DFT results

With r²SCAN, we obtain for BiScO3 in R3c, rhombohedral a theoretical dE_g^dir/d ln V of 2.04 eV and a bulk modulus of elasticity of 80.5 GPa.

Calculations on the Hf3HgC(010) surface in Cmcm, orthorhombic with r²SCAN yield an E_ads(H) from r2SCAN of -1.18 eV.

Calculations on BaCaFeN2 in C2/m, monoclinic with Boltzmann equation in r2SCAN yield a wave-like tunneling fraction of the lattice thermal conductivity at 300 K from the Boltzmann transport equation with r2SCAN of 1.91 % and a r2SCAN average phonon linewidth-to-frequency ratio at 300 K of 1.9 %.

Calculations on Sc2(TeO3)3 in P21/c, monoclinic with r²SCAN yield a net magnetic moment μ of 0.00 Bohr magnetons per atom.

Calculations on B2O3 in Cc with diffusion Monte Carlo on cohesion (with LDA's fixed nodes, against r2SCAN) yield a ΔE_coh (DMC − DFT) of -0.01 eV per atom.

Calculations on the Cs2TiBr5I(100) surface in I4mm, tetragonal (3.8 Å film) with HSE yield a surface energy per unit area of 0.09 J/m².

With r²SCAN, we obtain for BaBe2N2 in I4/mcm, tetragonal (at 600 K) a frequency below which phonons contribute 50% of κ_L in 100 nm grains of 345 cm^-1 and a frequency below which phonons contribute 90% of κ_L in 100 nm grains of 552 cm^-1.

Calculations on Sr3SiP4 in Pnma, orthorhombic (at 300 K) with r²SCAN yield a lattice thermal conductivity along the a axis within a single 100 nm grain of 1.3 W/m-K, a κ_L along b in a single 100 nm grain of 1.6 W/m-K and a lattice thermal conductivity along the c axis within a single 100 nm grain of 1.0 W/m-K.

With r²SCAN, we obtain for the (011) surface of MnFe4Ga in P-1 a surface energy per unit area of 2.17 J/m².

With HSE, we obtain for Cu a density of states within about 0.4 eV of the Fermi energy of 0.256 states/eV per atom.

With r²SCAN, we obtain for zinc-blende CdSe in F-43m an electron band mass of 0.09 m₀. In the lab, CdSe (F-43m) shows an electron mass of 0.119 m_e (film, doped, 10.5 nm, 4.2 K, cyclotron resonance).

With r2SCAN+rVV10, we obtain for the cubic Cu3Au (111)/rhombohedral InSe (0001) interface (remark: this method failed a lab check: work of separation) an ideal work of separation (W_sep) of 0.66 J/m².